Calculated properties

## Hf2ZrScNb4 (Cmm2), Cmm2 order with 0% unlike pairs
TM results
density of states within about 0.4 eV of the Fermi level: 1.480 states/eV per atom

## roquesite (CuInS2), n-type carriers
r2SCAN + SOC results
remark: The undoped crystal's own electrons and holes change the coefficient by 10 μV/K or more up to 10¹⁸ per cm³ at 600 K and up to 10¹⁹ at 900 K, and the second set's often at heavier doping and lower temperature too. Those values hang on the gap, and on giving electrons and holes the same relaxation time. r2SCAN usually makes a gap too narrow. HSE06 gives these bands a gap of 1.19 eV
Seebeck coefficient at 900 K (doping 1e+18 per cm³): -146 μV/K
Seebeck coefficient at 900 K (doping 1e+19 per cm³): -156 μV/K
Seebeck coefficient at 900 K (doping 1e+20 per cm³): -74 μV/K

## orthorhombic Y-Cu-In compound Y3Cu2In9 (#71)
r2SCAN meta-GGA results
reflectance (450 nm): 61 %
reflectance (550 nm): 60 %
reflectance (633 nm): 62 %
reflectance (650 nm): 63 %

## nickel(111) coating on barium sulfate (100) (baryte structure)
r2SCAN+rVV10 results
remark: this method failed a lab check: a work of adhesion's change between two substrates
work of separation: 0.62 J/m²
work of adhesion (at most twice the metal's surface energy): 0.62 J/m²
contact angle: 139 degrees

## cubic Na4BaHg3F12 (sodium barium mercury fluoride) (#204)
r2SCAN meta-GGA results
calculated least direct gap with spin-orbit coupling: 2.67 eV

## CuFe5(PO4)6 (R3)
r2SCAN+U results
energy above hull: 70 meV/atom
density: 3.57 g/cm³

## rhombohedral Ba2Ni2Si (barium nickel silicide) (#166)
HSE06 hybrid DFT results
calculated band gap: 0.00 eV

## Ti5Ir (Cmmm)
r2SCAN meta-GGA results
lowest optical phonon at the zone centre (negative if imaginary): -131.6 cm⁻¹

## orthorhombic Ba(OCN)I (#62)
r2SCAN meta-GGA results
mean phonon frequency (Ba): 83 cm-1
mean phonon frequency (C): 867 cm-1
mean phonon frequency (O): 454 cm-1
mean phonon frequency (N): 548 cm-1
mean phonon frequency (I): 66 cm-1

## PdSbTe (P213)
PBEsol + SOC results
superconducting gap: 0.017 meV
London penetration depth: 61 nm
coherence length: 4900 nm
Sommerfeld coefficient with phonon enhancement: 4.2 mJ/(K² mol of formula units)
states of both spins at Fermi level: 0.43 per eV per atom
plasma energy: 3.8 eV

## trigonal Nb2PtS4Se2 (#156)
r2SCAN+D3(BJ) results
formation energy: -0.92 eV per atom

## MnPdGe (P-62m)
r2SCAN meta-GGA results
volume: 15.4 Å³ per atom
measured: volume 15.17 Å³/atom (diffraction)

## triclinic Ba2VO2F5 (#2)
r2SCAN meta-GGA results
electrons per atom (filled shells, Ba 5p): 5.9
band centre from the valence band top (filled shells, Ba 5p): -9.05 eV
electrons per atom (filled shells, V 3d): 2.8
band centre from the valence band top (filled shells, V 3d): -2.91 eV
electrons per atom (filled shells, O 2p): 4.7
band centre from the valence band top (filled shells, O 2p): -1.45 eV

## Nd2CoMnO6 (P21/c)
r2SCAN+U results
net moment without 4f moments: 6 μB per formula unit
magnetisation without 4f moments: 0.60 T

## BaCaMnSe3 (Cmcm)
HSE06 hybrid DFT results
calculated least direct gap: 2.73 eV

## trigonal YCr2O6 (yttrium chromium oxide) (#162)
r2SCAN+U results
formation energy: -2.46 eV per atom

## X2-Y2SiO5 (C2/c), interstitial Y, in the growth that favours it most
r2SCAN with HSE06 band edges results
remark: further charges may be stable
formation energy with Fermi level at valence band top (charge +3): -8.38 eV
formation energy with Fermi level at valence band top (charge +2): -3.55 eV
formation energy with Fermi level at valence band top (charge +1): 1.62 eV

## rhombohedral La2GeI2 (#166), T/K = 300
r2SCAN+rVV10 results
lattice thermal conductivity within one 100 nm grain (a): 3.2 W/(m K)
lattice thermal conductivity within one 100 nm grain (b): 3.2 W/(m K)
lattice thermal conductivity within one 100 nm grain (c): 0.47 W/(m K)

## triclinic Li4FeNbTe2O12 (#1)
r2SCAN+U results
electrons per atom (filled shells, Fe 3d): 5.6
band centre from the valence band top (filled shells, Fe 3d): -5.43 eV
electrons per atom (filled shells, Nb 4d): 2.5
band centre from the valence band top (filled shells, Nb 4d): -4.12 eV
electrons per atom (filled shells, Te 5s): 0.7
band centre from the valence band top (filled shells, Te 5s): -9.59 eV

## trigonal HfWC (hafnium tungsten carbide) (#157), neutral C monovacancy (site 2 of 2), 27-atom supercell, elemental reference states
MACE-MPA-0 (machine-learned potential) results
formation energy: 1.87 eV

## Ca3Ag2Au4 (C2/m)
r2SCAN meta-GGA results
mean Bader basin volume (Ca): 14.1 Å³
mean Bader basin volume (Ag): 23.4 Å³
mean Bader basin volume (Au): 28.8 Å³

## orthorhombic K-Li-Ga-Bi compound K2LiGaBi2 (#72)
r2SCAN+rVV10 results
shear modulus: 12.4 GPa
Young's modulus: 31.2 GPa
Poisson ratio: 0.26
density: 5.07 g/cm³
hydrostatic bulk modulus: 21.2 GPa
universal anisotropy index: 0.42

## trigonal BiCdInCl6 (bismuth cadmium indium chloride) (#163)
r2SCAN+rVV10 shifted to the HSE06 gap results
refractive index at long wavelengths: 2.00
electronic permittivity: 4.01
refractive index at 589 nm: 2.09
birefringence at long wavelengths: 0.010
birefringence at 589 nm: 0.006
Abbe number: 15

## cubic Ta-Ni-Al compound TaNi2Al (#225), +1% biaxial strain in (001), no Poisson relaxation
PET-MAD-S 1.6 (machine-learned potential) results
remark: without LO-TO splitting
highest zone-center phonon frequency: 282 cm⁻¹